| formula | space group | system | expt. | functional | volume [Å3/atom] |
|---|---|---|---|---|---|
| Ca₂HfFeO₆ | Fm3̄m | - | - | CHGNet 0.3.0 (machine-learned potential) | 12.5 |
| TiNbRu₂ | P4/mmm | - | - | PET-OMAD-S (machine-learned potential) | 14.8 |
| TiWS₂Se₂ | P3̄m1 | - | - | vdW-DF-cx | 18.8 |
| Pd2SeS3 | P-3m1 | - | - | rVV10 | 19.0 |
| La₂Cr₂CSi₂ | I4/mmm | at 2 gigapascals | - | r2SCAN+rVV10 | 17.7 |
| Ce₅AgSn₃ | P6₃/mcm | - | - | DFT (r2SCAN) | 29.7 |
| CdP2 | P63/mmc | - | CdP2 (Pna21): volume 23.07 Å³/atom (diffraction) | BEEF-vdW | 23.3 |
| ε-FeSi-type nickel monosilicide | - | under uniaxial strain of +1.2% in the [001] direction | unstrained NiSi (Pnma): volume 12.09 Å³/atom (diffraction) | PET-MAD-S 1.6 (machine-learned potential) | 11.2 |